DFT results

| compound | symmetry | system | functional | result | experimental value |
|---|---|---|---|---|---|
| K3BaNb2Mo2O12 | Fdd2 | double counting: following, bands: pbesol, kelvin: 600 | PBEsol+DMFT at 600 K, paramagnetic | paramagnet's gap by DMFT 0.0 eV; mass enhancement by DMFT 1.37; electronic heat capacity coefficient γ by DMFT, per formula unit 22.0 mJ/(mol K²); paramagnet's largest lasting local moment along one axis by DMFT 0.41 μB; largest instantaneous local moment along one axis by DMFT 1.68 μB | - |
| AgLaPtAu | R3m, #160 | - | PET-MAD-S 1.6 (machine-learned potential) | lowest optical phonon at the zone centre (negative if imaginary) 48.38 cm⁻¹ | - |
| β-ZnP2 | P21/c | electrons | HSE06+SOC | Seebeck coefficient at 900 K (doping 1e+18 per cm³) -668 μV/K; Seebeck coefficient at 900 K (doping 1e+19 per cm³) -471 μV/K; Seebeck coefficient at 900 K (doping 1e+20 per cm³) -280 μV/K; Seebeck coefficient at 900 K (doping 1e+21 per cm³) -103 μV/K | - |
| barium tantalum oxynitride | Pmc2₁, #26 | - | r²SCANh | calculated band gap 2.65 eV | BaTaO2N (cubic perovskite, Pm-3m): band gap = 1.8 eV (powder, diffuse reflectance) |
| tetragonal AlGaAs₂(100) [zincblende (110)] on a tetragonal HgI₂(001) substrate | - | - | r²SCAN+rVV10 | work of separation 0.73 J/m²; shortest distance across 2.52 Å; interface dipole -0.15 eV | - |
| Ba₂Pt₄Ge₃Bi | P-4m2, #115 | - | r²SCAN | calculated band gap 0.00 eV | - |
| Ba₄SrPa₃O₁₂ | Im-3m, #229 | - | r²SCAN | nearest neighbours (Pa–O) 2.09 Å; nearest neighbours (Sr–O) 2.39 Å; nearest neighbours (Ba–O) 3.17 Å | - |
| Th₂As₂S | Pnma, #62 | - | r²SCAN+rVV10 | bulk modulus 87 GPa | - |
| D0a TaNi₃(010) on a hexagonal LaGa₂(10-12) substrate | - | - | r²SCAN+rVV10 | work of separation 3.65 J/m²; shortest distance across 2.35 Å; contact potential 2.14 eV | - |
| PtMo₂Si₂ | C2/m, #12 | - | r²SCAN | density of states within about 0.2 eV of the Fermi level 0.744 states/eV per atom | - |
| SrUO4 | R-3m | - | r²SCAN | isochoric specific heat at 298 K 0.307 J/(g K) | - |
| Eu₂Y₃S₆ | C2/m, #12 | - | HSE06 | calculated band gap 0.00 eV | - |
| BaMnO₂At | Cmcm, #63 | - | r²SCAN+U+rVV10 | energy above hull 6 meV/atom; density 5.90 g/cm³; formation energy with spin-orbit coupling -2.183 eV/atom | - |
| Mn5GeBr12 | C2/m | - | r²SCAN+U+rVV10 | energy above hull 3 meV/atom; density 4.41 g/cm³ | - |
| Sr₅Ti₅O₁₃ | P-1, #2 | - | r²SCAN+U | largest spin moment within a sphere 0.69 μB | - |
| trigonal Ta₂C(01-11) on a rock-salt MgO(100) substrate | - | - | r²SCAN+rVV10 | shortest distance across 2.16 Å; interface dipole 1.89 eV | - |
| Rb₂Ni₂TeO₆ | C2/m, #12 | absolute temperature 600 K | r²SCAN+U | median free path (heat carriers) 4.0 nm; median speed (heat carriers) 2.6 km/s; median lifetime (heat carriers) 1.3 ps | - |
| La₈Sb₃Te₄S | R-3m, #166 | - | r²SCAN+rVV10 | plasma frequency 2.92 eV; rms Fermi velocity 4.64 ×10⁵ m/s; resistivity times mean free path 28.6 ×10⁻¹⁶ Ω m²; lowest plasma frequency 2.80 eV; highest plasma frequency 2.97 eV; resistivity times mean free path along best axis 27.6 ×10⁻¹⁶ Ω m² | - |
| KSnSb | P6₃mc, #186 | - | r²SCAN+rVV10 | formation energy -0.43 eV/atom | - |
| C₁₂H₉Cl₂N₅OZn₂ | C2/c, #15 | - | r²SCAN+rVV10 | calculated least direct gap 3.42 eV | - |
| C₁₁H₁₂CoN₂O₄ | P-1, #2 | - | r²SCAN+rVV10 | mean Bader charge (N) -1.34 e; mean Bader charge (H) 0.09 e; mean Bader charge (Co) 1.40 e; mean Bader charge (C) 0.48 e; mean Bader charge (O) -1.26 e | - |
| C2/m In2Si2O7(110) on I4/mmm Ba2ZrS4(001) | - | - | r²SCAN+rVV10 | work of separation 0.764 J/m²; shortest distance across 2.42 Å; interface dipole 1.91 eV | - |
| AgRuSbO₆ | C2/c, #15 | - | r²SCAN | volume 12.5 Å³/atom | - |
| orthorhombic PbBr₂(100) on a tetragonal SnO₂(100) substrate | - | - | r²SCAN+rVV10 | work of separation 0.471 J/m²; shortest distance across 2.46 Å; interface dipole -0.372 eV | - |